Computed values

r²SCAN gives LiYS2 (R-3m) a cell volume per atom of 20 Å3/atom.
r2SCAN+rVV10 gives CaLaCo4B4 (P4/mmm) a density of 6.02 g/cc, a cohesion energy of 5.55 eV per atom and an electronic DOS g(EF) of 0.34 per eV per atom.
GGA-PBE predicts that Ba₂Cu₃O₄Br₂ (#139) has a cell volume per atom of 21 Å3/atom. Experimentally, it has a volume of 20.31 Å³/atom (diffraction).
PBEsol+DMFT at 600 K gives NaMnGa₂O₅ (#12) (double counting: following, kelvin: 600) a magnetic-ion character at the poorer band edge in DMFT, set to 0 if gapless or if a wide band determines the gap of 60 % and a mean persistent Mn moment (DMFT) of 3.9 Bohr magnetons.
r²SCAN predicts that LaMnAsH (#129) has a density of 6.26 g/cc, a ΔE vs. competing phases of 8 meV/atom, a cohesion energy of 4.04 eV per atom and an electronic DOS g(EF) of 0.20 per eV per atom.
DD-r2SCANH predicts that BeV2O6 (C2) has a DD-r2SCANH minimum direct gap minus fundamental gap of 0.04 eV.
r²SCAN gives Rb2YCuSb2 (P-4m2) a cell volume per atom of 34 Å3/atom.
GGA-PBE gives Al₂V₂O(BO₃)₃ (#150) a site magnetic moment (max.) of 1.89 Bohr magnetons, a magnetic polarization J of 0.31 T, an absolute value of the spin polarization at EF of 100 % and a min(E_non-FM) − EFM of 0.0 meV per magnetic atom.
r²SCAN predicts that Hf₂In₅ (#127) has a density of 9.52 g/cc, a ΔE vs. competing phases of -53 meV/atom, a cohesion energy of 3.78 eV per atom and an electronic DOS g(EF) of 0.47 per eV per atom.
PBE+D3 predicts that an atomically thin sheet of InP (#129) (4 layers) (remark: doubtful: it includes the strain energy of another functional's geometry) has a cleaving energy of 0.7 J m⁻².
GGA-PBEsol gives a (100)-oriented Hf₂TiN₃ surface (#12) (6.6 Å film) a mean distance to the closest neighbouring atom of 2.138 Å, a film thickness t from the outermost nuclear positions of 4.564 Å and a minimum nearest-neighbour distance of 2.023 Å.
r2SCAN+U gives CoOF (#31) a site magnetic moment (max.) of 2.82 Bohr magnetons, a magnetic polarization J of 0.00 T and a min(E_non-FM) − EFM of -233 meV per magnetic atom.
PBE+D3(BJ) gives a sheet of LuOBiS2 (P4/nmm) (1 layer) a cleaving energy of 0.7 J m⁻².
r²SCAN gives HfB₂ (#191) (on the lattice of AlB2) an out-of-plane (c-axis) ρλ product of 22.58 10⁻¹⁶ Ω m².
GGA-PBE predicts that a (010)-oriented GeSiO₄ surface (#65) (15.3 Å film) has a specific surface energy of 1.0 J m⁻².
PET-OMAD-S (machine-learned potential) predicts that AgAl (#164) has a stiffness matrix element C44 of 10.25 GPa, a polycrystalline Poisson's ratio ν (Hill average) of 0.408, a longitudinal sound speed in the polycrystalline material of 4.263 km s⁻¹, a S-wave velocity of the polycrystalline material of 1.678 km s⁻¹ and a ΘD (elastic) of 223.4 K.